Computed values

* MnTiGeO6 (space group P42nm): r²SCAN+U avg. Bader charge (Mn) 2.07 e, avg. Bader charge (Ti) 2.43 e, avg. Bader charge (Ge) 2.58 e, avg. Bader charge (O) -1.18 e
* cubic Y2O3 (space group Ia-3), Ge_Y–F_O center: DFT-HSE06 E_bind for F_O^+ + Ge_Y^+ → (F_O–Ge_Y)^2+ (isolated defects minus complex) 0.26 eV, E_bind for F_O^+ + Ge_Y^- → (F_O–Ge_Y)^0 (isolated defects minus complex) 1.00 eV, E_bind for F_O^0 + Ge_Y^- → (F_O–Ge_Y)^- (isolated defects minus complex) 1.36 eV, E_bind for F_O^- + Ge_Y^- → (F_O–Ge_Y)^2- (isolated defects minus complex) 1.44 eV
* RbBF4 (space group Pnma), neutral point defect V_B, under boron-rich conditions: DFT-r2SCAN energy of formation 13.81 eV
* Sr4GaAs4 (space group P42/nmc): r²SCAN+rVV10 K0 47 GPa
* ScAlF6 (space group Fm-3m), n-type conduction: HSE06+SOC (remark: The electrons are so heavy that they may hop rather than move in bands, which the calculation assumes) Seebeck coefficient (1e+18 cm⁻³ doping, 600 K) -909 μV K⁻¹, Seebeck coefficient (1e+19 cm⁻³ doping, 600 K) -710 μV K⁻¹, Seebeck coefficient (1e+20 cm⁻³ doping, 600 K) -512 μV K⁻¹, Seebeck coefficient (1e+21 cm⁻³ doping, 600 K) -313 μV K⁻¹
* 3R-CuRhO2: Meep, on r²SCAN with the gap of HSE06 248 nm extinction ratio as a wire-grid polarizer 46.5 dB, TM transmittance of the wire-grid polarizer at 248 nm 39 %
* NbO(AsO4) (space group P4/n), point defect Si_As: r²SCAN with HSE06 band edges ε(0/−) − Ev 1.03 eV, Ec − ε(0/−) 3.80 eV
* Mg4V2O9 (space group P-3c1), 600 K: DFT-r2SCAN Λ_median of heat-carrying phonons 8.0 nm, median speed of heat-carrying phonons 4.6 km s⁻¹, κ-weighted median phonon relaxation time 1.4 ps
* C3H4BrCdN3S (space group P21/c): r²SCAN+rVV10 shifted to the HSE06 gap static refractive index n(0) 1.85, electronic contribution to the dielectric constant 3.44, real part of the complex refractive index at 589 nm 1.90, Δn (long-wavelength limit) 0.164, birefringence Δn at 589 nm 0.177, Abbe value 26
* Cs4Pb4I3Cl9 (space group Pm), +2% biaxial strain in the (100) plane: DFT-HSE06 calculated lowest direct bandgap 3.539 eV, directional harmonic mean hole mass ⟨1/mh*⟩⁻¹ 1.738 m0
* NaSi2N3 (space group Cmc21): a fit to the RPA's screening (on r²SCAN's bands) screening wave vector 1.41 Å⁻¹
* Ag3Zn2F8 (space group C2/m): DFT-r2SCAN spontaneous magnetization 0.062 T
* tetragonal LaVO4: DD-RSH-CAM with spin-orbit coupling calculated E_gap 6.25 eV; vs measured: LaVO4 (P21/c): optical gap 3.4 eV (roughly, from a Tauc plot that assumes an indirect gap, at room temperature, by diffuse reflectance, on a polycrystal)
* BaLaON (space group Pca21): DFT-r2SCAN square of the largest thickness-shear coupling factor k 51.3 %, largest effective e31 of a substrate-clamped film 2.86 C m⁻², maximum harvesting FOM (e31,f)²/(ε_0ε_r) 28.0 GPa
* MgSc2Se3 (space group Immm): DFT-r2SCAN T_vis of a 10 nm film 87 %, width of the hyperbolic region 0.00 eV, mean imaginary part of the interband dielectric function from 800 to 2500 nm 11
* Rb2AgBaCl5 (space group Cmc21): r²SCAN+rVV10 electron effective mass 0.48 m0
* Ce9YO20 (space group P-1): DFT-r2SCAN bulk resistivity times mean free path along the axis where the product is largest 44.8 ×10⁻¹⁶ Ω m²
* GdAsTe (space group Pnma): r²SCAN+rVV10 electron effective mass 0.25 m0
* CaNiRuO6 (space group C2): r²SCAN+U total magnetic moment per atom 0.22 Bohr magnetons per atom
* LiTl2PbBr5 (space group Cmc21): r²SCAN+rVV10 mean Bader atomic volume of lithium 3.9 Å³, mean Bader atomic volume of thallium 31.0 Å³, mean Bader atomic volume of lead 25.2 Å³, mean Bader atomic volume of bromine 37.9 Å³
* V5Fe (space group Cmmm): r²SCAN+rVV10 average volume per atom 12.4 Å³/atom
* Ba5Bi3O (space group I4/mcm): r²SCAN+rVV10 shifted to the HSE06 gap static refractive index n(0) 3.39, electronic contribution to the dielectric constant 11.5, real part of the complex refractive index at 589 nm 3.76, Δn (long-wavelength limit) 0.534, birefringence Δn at 589 nm 0.393, lowest photon energy with direct absorption coefficient α_dir ≥ 1 μm⁻¹ 0.65 eV
* Ba2MnHfO6 (space group Fm-3m): r²SCAN+U mean Bader atomic volume of barium 20.5 Å³, mean Bader atomic volume of manganese 6.8 Å³, mean Bader atomic volume of hafnium 9.8 Å³, mean Bader atomic volume of oxygen 12.2 Å³
* GaAl7O12 (space group R-3), (10-11) surface, ending in 4 O over GaAl3, from the bulk band edges: DFT-r2SCAN valence band maximum below the vacuum level 7.27 eV
* MgGa2O4(001)/Fe(110) interface: r²SCAN+rVV10 equilibrium interfacial distance d0 2.14 angstrom
* RbGa7 (space group R-3m): DFT-r2SCAN nearest-neighbour Ga–Ga distance 2.53 angstrom, NN Rb–Ga separation 3.72 angstrom
* Th3HfO8 (space group Pm-3m): DFT-r2SCAN total magnetic moment per atom 0.00 Bohr magnetons per atom
* CaLaRu6B4 (space group Pmmm): DFT-r2SCAN second-order elastic constant C11 369 GPa, second-order elastic constant C12 141 GPa, second-order elastic constant C13 143 GPa, second-order elastic constant C22 345 GPa, second-order elastic constant C23 165 GPa, second-order elastic constant C33 336 GPa
* scheelite-type CaZnF4, point defect Ca_Zn: r²SCAN with HSE06 band edges no. of unpaired electrons for defect charge +1 1, no. of unpaired electrons for defect charge 0 0.00
* 2H-YCuO2 (space group P63/mmc), +2.4% biaxial strain in the (10-10) plane, other dimensions held: G0W0+BSE Eb (lowest direct exciton) 1.071 eV, real part of the complex refractive index at 589 nm with excitonic effects 2.198
* La2RhGa2 (space group C2/m): DFT-r2SCAN lightness (L*) 76, a* value 5, b* 3, C*ab 6
* YMg2Ni2 (space group I4/mmm): DFT-r2SCAN 4d-projected electron count per Y site in the occupied bands 2.2, occupied Y 4d band centre relative to EF -2.22 eV, 3d-projected electron count per Ni site in the occupied bands 9.0, occupied Ni 3d band centre relative to EF -1.74 eV